{"compound": "inverse spinel NFO", "space_group": "Imma", "system": "absolute temperature 300 K", "method": "r2SCAN+U", "lattice thermal conductivity κL [W/mK]": 29, "isotopically pure κph [W/mK]": 29, "κL at 100 nm grain size [W/mK]": 12, "lattice component of thermal diffusivity [mm²/s]": 9.5, "volumetric heat capacity at constant volume [MJ/(m³ K)]": 3.05, "heat-capacity-weighted mean anharmonic linewidth relative to frequency (%)": 1.2, "observed": "NiFe2O4 (Fd-3m): thermal conductivity = 12.3 W/(m K) (polycrystal, 93.3% dense, 300 K, laser flash diffusivity)"}
{"compound": "trigonal strontium arsenide", "space_group": "P-3m1", "method": "HSE03", "calculated bandgap [eV]": 0.97}
{"compound": "tetragonal Sr2ScCrAsO3", "space_group": "P4/nmm", "method": "r2SCAN meta-GGA", "Vzz(Sc) [×10²¹ V/m²]": 5.98, "electric field gradient asymmetry η at the scandium nucleus": 0.00, "abs(CQ) for Sc [MHz]": 31.8, "highest-frequency Sc NQR line [MHz]": 6.81, "Vzz(Cr) [×10²¹ V/m²]": 1.46, "electric field gradient asymmetry η at the chromium nucleus": 0.00}
{"compound": "monoclinic NaYSn2Cl8", "space_group": "P2/m", "method": "r2SCAN+rVV10", "ΔE_hull [meV per atom]": 47, "cohesive energy per atom [eV per atom]": 3.73, "crystallographic density Dx [g/cc]": 3.06, "ΔHf (incl. SOC) [eV per atom]": -1.820}
{"compound": "tetragonal Sr2TeF2", "space_group": "I4/mmm", "system": "absolute temperature 600 K", "method": "r2SCAN meta-GGA", "lattice thermal conductivity along the a axis within a single 100 nm grain [W/mK]": 1.8, "b-axis κph within one 100 nm crystallite [W/mK]": 1.8, "κL along c in a single 100 nm grain [W/mK]": 1.1}
{"compound": "Sc6AsO12", "space_group": "R-3", "system": "(21-31) surface, ending in O over O and 2 O", "method": "r2SCAN meta-GGA", "mean in-plane tensile surface stress [N/m]": 2.1}
{"compound": "orthorhombic Sr2YMn2GaO7", "space_group": "Ima2", "method": "r2SCAN meta-GGA", "Néel transition temperature [K]": 217, "mean-field critical temperature [K]": 392, "Weiss temperature θW [K]": -494, "total magnon bandwidth W_mag [meV]": 40, "maximum magnon velocity [km/s]": 15, "minimum magnon velocity v_min [km/s]": 8.5}
{"compound": "CuBO2", "space_group": "I-42d", "method": "r2SCAN meta-GGA", "V/N [Å³/atom]": 8.0}